Calculated properties

r2SCAN+rVV10 predicts that Rb2AgPa2Se6 in C2/m, no. 12 has a magnetization of 0.033 T.
rev-vdW-DF2 predicts that VSnNbS6 in R3 has an E_form of -0.81 eV atom⁻¹.
r2SCAN with HSE06 band edges gives a V3Rh contact to ZnO(10-10) (remark: this method failed its lab check) a ΦBn of -0.01 eV and a ΦBp of 2.51 eV.
r2SCAN+rVV10 gives F-43m AlP(110) on Pnnm OsAs2(010) a work of separation per unit area of 1.89 J m⁻², a shortest interatomic distance across the interface of 2.47 angstrom and an interface dipole Δ of 0.18 eV.
DFT-PBEsol predicts that Zr3CuAu2Ga3Sn3 in P-1, no. 2 ((010) in-plane biaxial strain of -1%) (remark: without LO-TO splitting) has a highest Γ-point phonon frequency of 229 1/cm.
DFT (r2SCAN) gives CaCu2Si2 in I4/mmm, no. 139 a highest phonon energy ħω_max of 51 meV.
DFT (r2SCAN) predicts that Y5Rh in C2/m, no. 12 has an E_form of -0.26 eV atom⁻¹.
DFT (r2SCAN) predicts that GdBCO (Ba2GdCu3O7) has an elastic constant C11 of 234 GPa, an elastic constant C12 of 123 GPa, an elastic constant C13 of 69.8 GPa, an elastic constant C22 of 262 GPa, an elastic constant C23 of 66.3 GPa and an elastic constant C33 of 168 GPa.
As measured, CaGeO3 (P-1) has a volume of 14.31 Å³/atom (diffraction). DFT (r2SCAN) gives CaGeO3 in P-1, no. 2 a cell volume per atom of 13.5 Å^3/atom.
r2SCAN+rVV10 predicts that a W(110)/ζ-Fe2N-type W2C(101) stack has an interface separation energy of 5.03 J m⁻², a work of adhesion (capped at twice the metal surface energy) of 5.03 J m⁻², a contact angle of 73.4 deg and an interfacial distance of 1.52 angstrom.
DFT (r2SCAN) predicts that Sc3Ir4Zn in R-3m, no. 166 has an average Bader volume of Sc of 9.1 Å^3, an average Bader volume of Ir of 21.9 Å^3 and an average Bader volume of Zn of 11.2 Å^3.
r2SCAN+rVV10 with HSE06 band edges gives a magnesium atom occupying an erbium lattice site in CsErZnSe3 in Cmcm, no. 63 (remark: further charges may be stable; 4f levels left out) an acceptor ionization energy (−1/0) of 0.65 eV and a (−1/0) level's depth below the conduction band minimum of 2.40 eV.
DFT (r2SCAN) predicts that La2PdGa3 in Fmmm, no. 69 has an ωp of 2.81 eV, a Fermi velocity vF (rms) of 3.16 ×10⁵ m/s, a ρλ of 22.5 ×10⁻¹⁶ Ω m², an ωp,min of 2.57 eV, an ωp,max of 3.13 eV and a ρλ product along the best axis of 18.9 ×10⁻¹⁶ Ω m².
hybrid DFT (HSE06) predicts that Li2HgMnCl6 in R3, no. 146 has a size of the largest magnetic moment inside any manganese atomic sphere of 4.48 μB.
hybrid DFT (HSE06) gives SrAu2(SO4)4 in C2/m, no. 12 a computed E_gap of 3.60 eV.
r2SCAN+rVV10 gives C6H10N8O8Zn3 in P2_1/c, no. 14 a shear modulus μ of 13.1 GPa, an elastic modulus of 34.1 GPa, a Poisson's ratio σ of 0.30, a density of 2.45 g/cm³, a B of 22.3 GPa and a universal anisotropy of 7.6.
DFT (r2SCAN) gives AgSnO(AsO4) in C2/c (at 300 K) a median mean free path of heat carriers of 5.8 nm, a median vg (heat carriers) of 2.0 km/s and a median relaxation time of heat-carrying phonons of 3.4 ps.
LAK predicts that a neutral vacancy on the strontium sublattice in SrBeAsH in P4/nmm, no. 129 (32-site supercell, all Δμ = 0 relative to the elemental phases) (remark: doubtful: it includes the strain energy of another functional's geometry) has an E_f of 5.21 eV.
r2SCAN+rVV10 predicts that F-43m CdSe(110) on I-42d CuGaTe2(110) has a work of separation per unit interface area of 0.94 J m⁻², a shortest interatomic distance across the interface of 2.39 angstrom and an interface dipole Δ of 0.09 eV.
r2SCAN+rVV10 predicts that a TiAl(101)/rutile-type SnO2(100) stack (remark: the interface didn't stay intact; this method failed its lab check) has an interface separation energy of 4.12 J m⁻², a work of adhesion (capped at twice the metal surface energy) of 4.09 J m⁻² and a contact angle of 0 deg.
DFT (r2SCAN) predicts that the Pd3B (100) surface in Pnma, no. 62 (Pd termination above B) has a work function Φ of 4.90 eV.
r2SCAN+D4 predicts that MoO(SO4) in P4/n has a cell volume per atom of 11.2 Å^3/atom.
DFT (r2SCAN) gives SrNb(BO3)2 in P-1, no. 2 an elastic constant C11 of 215 GPa, an elastic constant C12 of 94.7 GPa, an elastic constant C13 of 76.5 GPa, an elastic constant C22 of 225 GPa, an elastic constant C23 of 87.0 GPa and an elastic constant C33 of 113 GPa.
rev-vdW-DF2 gives a sheet of TaNi2S3 in P21/m (2 layers) a work function Φ of 5.49 eV.
DFT (r2SCAN) gives RaTcO3 in P6_3/mmc, no. 194 a computed E_gap of 1.70 eV.
DFT (r2SCAN) gives LaNiSi2 in Cmmm, no. 65 a mean imaginary part of the interband dielectric function from 800 to 2500 nm of 25.
r2SCAN+U gives GaCrF5 in C2/c a magnitude of CQ(Cr) of 24.2 MHz and a highest ν_NQR(Cr) of 12.4 MHz.
r2SCAN with spin–orbit coupling predicts that Ba3Pa2As2O5 in I4/mmm, no. 139 has a spin-splitting energy ΔE (VB) of 0.00 meV, a linear-in-k valence-band spin-splitting parameter of 0.00 eV Å, a spin-orbit-induced spin splitting in the conduction band of 0.00 meV and a conduction-band spin-splitting coefficient α of 0.00 eV Å.
DFT (r2SCAN) predicts that LaPdAuIn in R3m, no. 160 has a cell volume per atom of 23.2 Å^3/atom.
DFT (r2SCAN) predicts that Y5AuGa2 in I4/mcm, no. 140 has an E_form of -0.64 eV atom⁻¹.
DFT (r2SCAN) gives Mg2Ir3Sn in R-3m, no. 166 a modulus of the Ir atomic spin moment with SO coupling of 0.20 μB and a total spin magnetization with SOC of 0.62 μB per formula unit.
r2SCAN+rVV10 gives Tl3PmSm2S6 in C2/m, no. 12 (remark: 4f levels left out) a computed minimum direct band gap of 2.31 eV, a computed Eg^SOC of 1.75 eV and a computed spin-orbit-corrected direct band-gap energy of 2.13 eV.